Laboratory data

- CsRe6S8Br3 (P21/c, Z = 4, 293 K, diffraction): unit-cell volume (measured) 1760 Å³, or 24.45 Å³ per atom
- Li2NbF6 (Li2ZrF6 type, P-31m, 9 atoms per cell, powder, X-ray diffraction): unit-cell volume (measured) 98.51 Å³, or 10.95 Å³ per atom
- Rb2LiGaF6 (12L elpasolite, Cs2NaCrF6 type, R-3m, hexagonal axes, Z = 6): unit-cell volume (measured) 850.2 Å³, or 14.17 Å³ per atom
- Th3Ge2 (P4/mbm, 10 atoms per cell, x-ray diffraction): unit-cell volume (measured) 264 Å³, or 26.40 Å³ per atom
- Mg5Hg3 (D8_8, P63/mcm, Z = 2): unit-cell volume (measured) 350.4 Å³, or 21.90 Å³ per atom
- ScH2 (fluorite type, Fm-3m, 12 atoms per cell): unit-cell volume (measured) 109.4 Å³, or 9.12 Å³ per atom
- LaSi4Ni9 (I4/mcm, Z = 4, diffraction): unit-cell volume (measured) 711.5 Å³, or 12.71 Å³ per atom
- Li2AgGe (R-3m, hexagonal axes, Z = 12, 150 K, diffraction): unit-cell volume (measured) 729.7 Å³, or 15.20 Å³ per atom
- NdFe3(BO3)4 (trigonal huntite-type, R32, hexagonal axes, Z = 3, hexagonal setting, neutron diffraction): unit-cell volume (measured) 606.1 Å³, or 10.10 Å³ per atom
- YPdBi (F-43m, Z = 4, 300 K, powder X-ray diffraction): unit-cell volume (measured) 292.6 Å³, or 24.39 Å³ per atom
- Mg10Si3O14F4 (Pnnm, 62 atoms per cell, diffraction): unit-cell volume (measured) 609.5 Å³, or 9.83 Å³ per atom
- AlOs (CsCl type, Pm-3m, Z = 1, 298 K): unit-cell volume (measured) 27 Å³, or 13.50 Å³ per atom
- LiCaN (Pnma, Z = 4, powder X-ray diffraction): unit-cell volume (measured) 173.6 Å³, or 14.46 Å³ per atom
- LiCoO2 (R-3m, hexagonal axes, 12 atoms per cell, 298 K, diffraction): unit-cell volume (measured) 96.43 Å³, or 8.04 Å³ per atom
- NaNbCu2S4 (Ama2, Z = 4, 150 K, diffraction): unit-cell volume (measured) 748.9 Å³, or 23.40 Å³ per atom
- BaPo (NaCl type, Fm-3m, 8 atoms per cell, 298 K): unit-cell volume (measured) 360.8 Å³, or 45.10 Å³ per atom
- CeCo4B (P6/mmm, Z = 2, diffraction): unit-cell volume (measured) 150.4 Å³, or 12.53 Å³ per atom
- Sr2FeCuPb2O6 (Pmc21, Z = 2, diffraction): unit-cell volume (measured) 368.2 Å³, or 15.34 Å³ per atom
- WN2 (R-3m, hexagonal axes, 9 atoms per cell, diffraction): unit-cell volume (measured) 118.6 Å³, or 13.18 Å³ per atom
- Mg24Dy5 (β, cubic, I-43m, 58 atoms per cell, precipitate in aged Mg-Dy alloy): unit-cell volume (measured) 1422 Å³, or 24.52 Å³ per atom
- LaGa2 (C32, P6/mmm, 3 atoms per cell): unit-cell volume (measured) 71.55 Å³, or 23.85 Å³ per atom
- Rb2Cr5F17 (Cmcm, 192 atoms per cell, diffraction): unit-cell volume (measured) 2785 Å³, or 14.50 Å³ per atom
- TlYb3C (cubic antiperovskite, Pm-3m, Z = 1): unit-cell volume (measured) 113.7 Å³, or 22.73 Å³ per atom
- HfC (B1, Fm-3m, Z = 4): unit-cell volume (measured) 100.4 Å³, or 12.55 Å³ per atom
- HfN (NaCl type, Fm-3m, 8 atoms per cell): unit-cell volume (measured) 91.12 Å³, or 11.39 Å³ per atom
- CaTl (Pm-3m, Z = 1, diffraction): unit-cell volume (measured) 56.93 Å³, or 28.47 Å³ per atom
- Pb2Cl2CO3 (phosgenite, P4/mbm, 32 atoms per cell, single crystal, X-ray diffraction): unit-cell volume (measured) 591.5 Å³, or 18.48 Å³ per atom
- InAlZn4O7 ((1,4)-type, P63/mmc, Z = 2): unit-cell volume (measured) 304.3 Å³, or 11.70 Å³ per atom
- RuNb (β austenite, B2, Pm-3m, 2 atoms per cell, high-temperature phase): unit-cell volume (measured) 32.04 Å³, or 16.02 Å³ per atom
- Mn3CoGe (P213, 20 atoms per cell, 295 K, Guinier X-ray powder diffraction): unit-cell volume (measured) 261.6 Å³, or 13.08 Å³ per atom
- Sr (γ, cI2, Im-3m, 2 atoms per cell, above 605 °C): unit-cell volume (measured) 115.5 Å³, or 57.75 Å³ per atom
- ZnSe2O5 (Pbcn, 32 atoms per cell, X-ray diffraction): unit-cell volume (measured) 429.4 Å³, or 13.42 Å³ per atom